Simulation summary

PBEsol+DMFT predicts that Ni4PdCo (#12) has an electronic heat capacity coefficient γ of 161.34 mJ/(mol K²). PBEsol+DMFT gives Pd4La2P3 (#119) (remark: doubtful: differences from other cells or methods may come from unequal k-meshes, smearings or other settings) an electronic heat capacity coefficient γ of 4.212 mJ/(mol K²). PBEsol+DMFT gives Al2AgNi (#225) an electronic heat capacity coefficient γ of 2.312 mJ/(mol K²). PBEsol+DMFT predicts that GaCoGe (#129) (biaxially strained by +2.4% in the (001) plane) has an electronic heat capacity coefficient γ of 8.244 mJ/(mol K²). PBEsol+DMFT predicts that Re2V (#227) (lattice parameters set to VMn2 values) has an electronic heat capacity coefficient γ of 12.240 mJ/(mol K²). PBEsol+DMFT predicts that NbZn (P4/mmm) has an electronic heat capacity coefficient γ of 2.600 mJ/(mol K²). PBEsol+DMFT gives AlNi2P (010) (#14) (5.4 Å thick) an electronic heat capacity coefficient γ of 5.292 mJ/(mol K²). PBEsol+DMFT predicts that PdWTe3Se (#156) has an electronic heat capacity coefficient γ of 6.390 mJ/(mol K²). PBEsol+DMFT predicts that Co5Y2P2 (#123) (biaxially strained by +1.5% in the (001) plane) has an electronic heat capacity coefficient γ of 28.449 mJ/(mol K²). PBEsol+DMFT predicts that Ni3Pt (#166) has an electronic heat capacity coefficient γ of 69.80 mJ/(mol K²). PBEsol+DMFT gives FeBaN3 (#12) an electronic heat capacity coefficient γ of 11.485 mJ/(mol K²). PBEsol+DMFT gives CuRh2Zr (#225) an electronic heat capacity coefficient γ of 8.824 mJ/(mol K²). PBEsol+DMFT gives Rh2Al3 (P-3m1) an electronic heat capacity coefficient γ of 7.195 mJ/(mol K²). PBEsol+DMFT predicts that the (100) surface of B11 TiAu (P4/nmm) (5.0 Å film) has an electronic heat capacity coefficient γ of 12.160 mJ/(mol K²). PBEsol+DMFT gives Ni2SrAs2 (#164) an electronic heat capacity coefficient γ of 8.615 mJ/(mol K²). In experiments on Ni2SrAs2 (I4/mmm), the Sommerfeld coefficient is 8.7 mJ/(mol K²) (from 0.7 to 3 K, from the heat capacity, on a single crystal). PBEsol+DMFT gives Al4PtCo2Ir (#166) an electronic heat capacity coefficient γ of 30.944 mJ/(mol K²). PBEsol+DMFT predicts that NiPt2W (#139) has an electronic heat capacity coefficient γ of 6.632 mJ/(mol K²). PBEsol+DMFT predicts that CoFeCuGe2 (#51) has an electronic heat capacity coefficient γ of 12.005 mJ/(mol K²). PBEsol+DMFT predicts that PdMn3Ti4 (#123) (under uniaxial strain of -1.6% in the [110] direction) has an electronic heat capacity coefficient γ of 27.824 mJ/(mol K²). PBEsol+DMFT predicts that IrNbTa2 (#123) has an electronic heat capacity coefficient γ of 7.108 mJ/(mol K²). PBEsol+DMFT predicts that FeCo2Ni2 (R3m) has an electronic heat capacity coefficient γ of 86.30 mJ/(mol K²). PBEsol+DMFT predicts that VMoSe4 (#6) has an electronic heat capacity coefficient γ of 9.846 mJ/(mol K²). PBEsol+DMFT predicts that Mn (0001) (#194) (5.9 Å thick) has an electronic heat capacity coefficient γ of 12.45 mJ/(mol K²). PBEsol+DMFT gives Ni3Co (#139) an electronic heat capacity coefficient γ of 109.80 mJ/(mol K²). PBEsol+DMFT gives Ir3Pd3Ta2Mg4 (#123) an electronic heat capacity coefficient γ of 18.42 mJ/(mol K²). PBEsol+DMFT predicts that InAuNb (#194) has an electronic heat capacity coefficient γ of 9.924 mJ/(mol K²). PBEsol+DMFT gives CrCa2O4 (#139) an electronic heat capacity coefficient γ of 36.470 mJ/(mol K²). PBEsol+DMFT gives Pd2Ta (001) (#139) (4.2 Å thick) an electronic heat capacity coefficient γ of 7.098 mJ/(mol K²). PBEsol+DMFT gives AgAuNi2 (#225) (lattice parameters set to Ni2AuSn values) an electronic heat capacity coefficient γ of 48.56 mJ/(mol K²). PBEsol+DMFT predicts that Ti2HfScO4 (#10) has an electronic heat capacity coefficient γ of 16.168 mJ/(mol K²). PBEsol+DMFT gives TaRuFe4 (F-43m) an electronic heat capacity coefficient γ of 116.04 mJ/(mol K²). PBEsol+DMFT gives Ga2NiRh3 (110) (#123) (6.3 Å thick) an electronic heat capacity coefficient γ of 26.946 mJ/(mol K²).